Calculated properties

With r²SCAN, we obtain for CoIr2 (Pnma) a states at Fermi level with spin-orbit coupling of 1.02 per eV per atom and a cohesive energy with spin-orbit coupling of 5.76 eV/atom.
With r²SCAN, we obtain for ordered Zr0.5Ti1.5C (Pm) a phonon-limited resistivity at 300 K of 38 μΩ cm.
Calculations on a (10-11)-oriented surface of Ir2B3 (P63/mmc) with r²SCAN yield a surface energy of 1.9 J/m2.
With r²SCAN+rVV10 with HSE06 band edges, we obtain for Sb on Ga's site in Ga3AlSb4 (P-43m) (remark: further charges may be stable) a zero phonon line (electron capture at charge +2) of 0.74 eV, a relaxation energy (electron capture at charge +2) of 0.09 eV, a mean phonon energy (electron capture at charge +2) of 21 meV, a lower bound on the Huang Rhys factor (electron capture at charge +2) of 4.3, a classical barrier to nonradiative capture (electron capture at charge +2) of 1.20 eV and an emission peak if radiative (electron capture at charge +2) of 0.65 eV.
With r²SCAN, we obtain for YTaO4 (Cmc21) a volume of 13 Å³/atom. Measurements on YTaO4 (P2/c) find a volume of 12.22 Å³/atom (diffraction).
Calculations on Mg4LaCd (P4/mmm) with MACE-MPA-0 (machine-learned potential) yield a lowest optical phonon at the zone centre (negative if imaginary) of 58.72 cm⁻¹.
With r²SCAN+SOC, we obtain for Sr5CaTe6 (C2/m) a undoped conductivity over relaxation time (best conducting, 900 K) of 0.00010 ×10¹⁸ per Ω m s, a undoped conductivity over relaxation time (second, 900 K) of 0.00010 ×10¹⁸ per Ω m s and a undoped conductivity over relaxation time (third, 900 K) of 0.00010 ×10¹⁸ per Ω m s.
With r²SCAN, we obtain for Ta4GaAlB2 (P-6m2) a permittivity at 633 nm (ε1) of 4.8 and a permittivity at 633 nm (ε2) of 16.
With r²SCAN, we obtain for Cs2Ru(NO)(C2O4)Cl3 (P-1) an electrons per atom (filled shells, O 2p) of 4.5, a band centre from the valence band top (filled shells, O 2p) of -4.51 eV, an electrons per atom (filled shells, N 2p) of 2.6, a band centre from the valence band top (filled shells, N 2p) of -7.95 eV, an electrons per atom (filled shells, Cl 3p) of 5.5 and a band centre from the valence band top (filled shells, Cl 3p) of -2.21 eV.
Calculations on tetragonal MnIr(112) deposited on cubic InSb(110) with r²SCAN+rVV10 with HSE06 band edges (remark: this method failed a lab check: a barrier's change between two metals on one substrate) yield an electron barrier of -0.23 eV and a hole barrier of 0.32 eV.
Calculations on solid hydrogen peroxide (HO) (pressure: 4 GPa) with MACE-MPA-0+D3(BJ) (machine-learned potential) yield a lowest optical phonon at the zone centre (negative if imaginary) of 82.18 cm⁻¹.
With r²SCAN+rVV10 shifted to the HSE06 gap, we obtain for TbAgTe2 (P-421m) a refractive index at 589 nm (across c) of 3.80 and a refractive index at 589 nm (along c) of 3.71.